Within r2SCAN+D3(BJ), Ga4MgSr (P-6m2) is found to have a volume of 20.7 Å³ per atom.

Within DFT-LDA, BeTe (F-43m) is found to have a volume of 21.4 Å³ per atom.

Within GGA-PBEsol, δ-MoN (P63mc) is found to have a volume of 9.8 Å³ per atom. In experiments on it, the volume is 10.01 Å³/atom (diffraction).

Within HISS, Ba2In6BiSb (Amm2) is found to have a volume of 32.5 Å³ per atom.

CoMgSi2 (Cmcm) was studied in r2SCAN meta-GGA, where its volume equals 13.6 Å³ per atom.

Within r2SCAN meta-GGA, Au2InBS4 (I-4) is found to have a volume of 19.8 Å³ per atom.

TlCrMo2O8 (Pnma) was studied in r2SCAN+U, where its volume equals 15.5 Å³ per atom.

Zr4Cu3SrO12 (Im-3) was studied in r2SCAN+U, where its volume equals 11.9 Å³ per atom.

Within r2SCAN meta-GGA, RbNbO9S2 (Pnma) is found to have a volume of 15.2 Å³ per atom. Experimentally, it has a volume of 14.74 Å³/atom (diffraction).

CdZn3Be2Se2Te4 (C2) (uniaxial strain ε = -2% along [100]) was studied in PET-OMat-S (machine-learned potential), where its volume equals 26.0 Å³ per atom.

Au4Cu5Mn (C2/m) was studied in r2SCAN meta-GGA, where its volume equals 14.3 Å³ per atom.

Within r2SCAN+D3(BJ)-ATM+SOC, Cu2Au4Sr3 (C2/m) is found to have a volume of 23.8 Å³ per atom.

Within r2SCAN meta-GGA, CuPt2Ca2 (C2/c) is found to have a volume of 20.4 Å³ per atom.

Within r2SCAN meta-GGA, RhNi2Fe (I-4m2) is found to have a volume of 11.9 Å³ per atom.

HfZrO4 (I-4m2) (-0.75% biaxial strain in the (001) plane) was studied in PET-MAD-S 1.6 (machine-learned potential), where its volume equals 14.1 Å³ per atom.

Within r2SCAN meta-GGA, Zn4Ti3Hf (I4/mmm) is found to have a volume of 15.9 Å³ per atom.

AcBN2 (P-1) was studied in r2SCAN meta-GGA, where its volume equals 14.0 Å³ per atom.

In5La4 (P63/mcm) was studied in r2SCAN meta-GGA, where its volume equals 30.6 Å³ per atom.

Pb8Se3S3 (C2/m) was studied in SevenNet-l3i5 (machine-learned potential), where its volume equals 30.2 Å³ per atom.

Cs2TlTeSe (P21/m) was studied in r2SCAN+rVV10, where its volume equals 41.6 Å³ per atom.

Within r2SCAN+rVV10, CrTeBr (C2/m) is found to have a volume of 26.7 Å³ per atom.

Fe2ZrGe (Fm-3m) was studied in r2SCAN meta-GGA, where its volume equals 14.2 Å³ per atom.

Within HSE06+D3, Sn11PdS24 (R-3) is found to have a volume of 21.4 Å³ per atom.

Si5GeP8 (R-3m) was studied in HSE06 hybrid DFT, where its volume equals 17.2 Å³ per atom.